Computed values

1. ScAlW$_3$O$_{12}$ [P2$_1$3]: HSE calculated band gap 5.94 eV
2. Mn6GePo4 [I4/mmm]: HSE calculated band gap 1.05 eV
3. TaPd$_5$Zn$_4$ [P4/mmm]: HSE calculated band gap 0.00 eV
4. Rb$_2$NpSnSe$_4$ [P2/m]: r2SCAN+rVV10 calculated band gap 0.46 eV
5. MoAlP [P4/nmm]: HSE calculated band gap 0.00 eV
6. LiH$_4$WNS$_4$ [I-4]: DD-PBE0+SOC calculated band gap 3.33 eV
7. CuSbSe [Pmn2$_1$]: r²SCAN calculated band gap 0.00 eV
8. W$_2$Ta$_3$Ni [Cm], lattice fixed to that of W$_2$Mo$_3$Ni: r2SCAN+rVV10 calculated band gap 0.00 eV
9. In8Ga7MoF32 [P-1]: HSE calculated band gap 3.05 eV
10. CsKPdBr$_4$ [Pmmm]: HSE calculated band gap 2.63 eV
11. marcasite-type RuSb$_2$ [Pnnm]: r2SCAN, corrected for spin-orbit coupling calculated band gap 0.18 eV; vs measured: band gap = 0.3 eV (powder, 300 K, thermal activation of conductivity)
12. SrMgSb [I4/mmm], at 2 GPa: HSEsol calculated band gap 0.00 eV